formula; space group; system; measured; method; remark; result
HfZr2S; P-6m2; -; -; PET-OMAD; -; isochoric thermal pressure coefficient γ_V (ML potential, 300 K) 2.10 MPa/K
pyrite-type ZnSe2; Pa-3; -; -; r2SCAN meta-GGA; -; E_form -0.43 eV atom⁻¹
Sr2OSe; R-3m; -; -; PBE+D3(BJ); -; electron effective mass m* 0.43 m_e
LiHgZn; Pnma; -; -; a learned potential, on a structure that the potential relaxed and DFT didn't; -; "V_MLIP (MLIP-relaxed geometry, not DFT-relaxed) 16.48 A^3/atom; formation energy from a machine-learning potential on its own relaxed structure without DFT relaxation -0.248 eV atom⁻¹; MLIP energy above competing phases (MLIP-relaxed structure, no DFT relaxation) 30 meV per atom"
CsKSrSn4; R3m; -; -; DFT (PBE); -; magnetic moment 0.00 μB per atom
antiperovskite Sc3AlC; Pm-3m; -; -; DFT (PBE); -; "crystal density 3.15 g cm⁻³; energy above the convex hull of competing phases -140 meV per atom; E_coh per atom 5.33 eV atom⁻¹; total DOS at the Fermi energy 0.12 per eV per atom"
B-V2O5; -; -; V2O5 (orthorhombic, Pmmn): formation enthalpy = -1551 kJ/mol (298 K); r2SCAN meta-GGA; -; E_form -2.43 eV atom⁻¹
Sr2GaSi3; P3m1; -; -; DFT (PBEsol); -; magnetic moment 0.00 μB per atom
TiTaGe2; P4/mmm; -; -; DFT-LDA; -; near-Fermi-level density of states (DOS, window half-width ≈ 0.2 eV) 0.764 states/eV per atom
rocksalt LuS; -; +1.5% biaxial strain in the (001) plane; unstrained LuS (Fm-3m): volume = 18.82 Å³/atom (diffraction); PET-OMat-S (machine-learned potential); -; V/N 20.0 A^3/atom
SrB6; Pm-3m; -; -; DFT (PBEsol); -; V/N 10.4 A^3/atom
K2HfAs2; Ibam; -; -; r2SCAN+rVV10; -; bulk modulus B 26 GPa
Pd5PtCu2; P4/nmm; -; -; r2SCAN meta-GGA; -; E_form -0.07 eV atom⁻¹
TiMo2; I4/mmm; -; -; isotropic Eliashberg theory in PBEsol; -; superconducting critical temperature T_c from the isotropic Eliashberg equations 0.0 K
Cu2Ge2O7; C2/m; -; -; r2SCAN meta-GGA; -; V/N 11.3 A^3/atom
LiBeSb; F-43m; -; -; r2SCAN meta-GGA; -; theoretical lowest direct bandgap 2.26 eV
NiIn2; I4/mcm; -; -; r2SCAN meta-GGA; -; E_form -0.14 eV atom⁻¹
Ti2MoB6; R-3m; -; -; r2SCAN meta-GGA; -; bulk modulus B 282 GPa
SnSi7Ge8; P-4m2; +3% shear strain between [001] and [100]; -; B3LYP; -; theoretical E_gap 1.34 eV
CsGeI3; Pmn21; -; CsGeI3 (R3m): band gap = 1.53 eV; HSE06 with spin-orbit coupling; -; "HSE06+SOC band gap 1.00 eV; VBM spin splitting (HSE06) 0.000 meV; HSE06 Rashba coefficient α_R at the VBM 0.06 eV Å; HSE06 share of the spin texture along one axis near the VBM 66 %; overall single-axis fraction of the VBM spin texture (HSE06) 65 %; HSE06 spin splitting at the conduction band minimum 90 meV"
CsNa2CuO2; Pnnm; -; -; r2SCAN meta-GGA; -; "crystal density 4.03 g cm⁻³; energy above the convex hull of competing phases 3 meV per atom; E_coh per atom 3.28 eV atom⁻¹"
Pt2CuZn; I4/mmm; -; -; r2SCAN meta-GGA; -; magnetic moment 0.00 μB per atom
Li2AuGe; F-43m; -; -; anisotropic Eliashberg theory in PBEsol; -; T_c (aniso. Eliashberg) 0.6 K
Tm2In; I4/mcm; -; -; r2SCAN meta-GGA; 4f moments left out; "site magnetic moment (max.) 0.19 μ_B; saturation magnetic polarisation J_s 0.13 T; absolute value of the spin polarization at E_F 7 %; energy gain of the FM state over the most stable alternative spin configuration 29 meV per magnetic atom"